Computed values

## TiMo2GaC2 in P6_3/mmc
PBEsol+DMFT results
electronic specific heat coefficient: 6.918 mJ/(mol K²)

## LaYPd2 in P4/mmm, lattice parameters set to LaYAg2 values
PBEsol+DMFT results
electronic specific heat coefficient: 7.420 mJ/(mol K²)

## Sn2TiTe6 in P-31m
PBEsol+DMFT results
electronic specific heat coefficient: 20.322 mJ/(mol K²)

## CaCo4Sn6 (001) in I-42m, film 9.3 angstroms in thickness
PBEsol+DMFT results
electronic specific heat coefficient: 8.03 mJ/(mol K²)

## Ca2MnN3 in P-1
PBEsol+DMFT results
electronic specific heat coefficient: 11.322 mJ/(mol K²)

## TiFeCoGa in F-43m, (110) surface, 6.1 Å film
PBEsol+DMFT results
electronic specific heat coefficient: 21.332 mJ/(mol K²)

## SrLaNi2N2 in P-4m2
PBEsol+DMFT results
electronic specific heat coefficient: 13.134 mJ/(mol K²)

## HfNbC in Fmmm
PBEsol+DMFT results
electronic specific heat coefficient: 3.447 mJ/(mol K²)

## NiAuPb2 in P-3m1
PBEsol+DMFT results
electronic specific heat coefficient: 6.680 mJ/(mol K²)

## TiCoGeSi in Pmn2_1
PBEsol+DMFT results
electronic specific heat coefficient: 6.112 mJ/(mol K²)

## Zr15Ru in Pm-3m
PBEsol+DMFT results
electronic specific heat coefficient: 47.70 mJ/(mol K²)

## LuCoGa5 in P4/mmm
PBEsol+DMFT results
electronic specific heat coefficient: 4.823 mJ/(mol K²)
lab value: Sommerfeld coefficient = 5.999 mJ/(mol K²) (roughly, on a single crystal)

## TiNb2Mn3 in P4/mmm, +0.5% uniaxial strain along [100]
PBEsol+DMFT results
electronic specific heat coefficient: 20.844 mJ/(mol K²)

## Nb2Co4Si3 in P-3m1, on the lattice of Nb2Co4Al3
PBEsol+DMFT results
electronic specific heat coefficient: 61.083 mJ/(mol K²)

## VPd6Cu2 in C2/m
PBEsol+DMFT results
electronic specific heat coefficient: 30.474 mJ/(mol K²)

## TiAl2Si in I4/mmm, lattice parameters set to ZrAl2Si values
PBEsol+DMFT results
electronic specific heat coefficient: 6.120 mJ/(mol K²)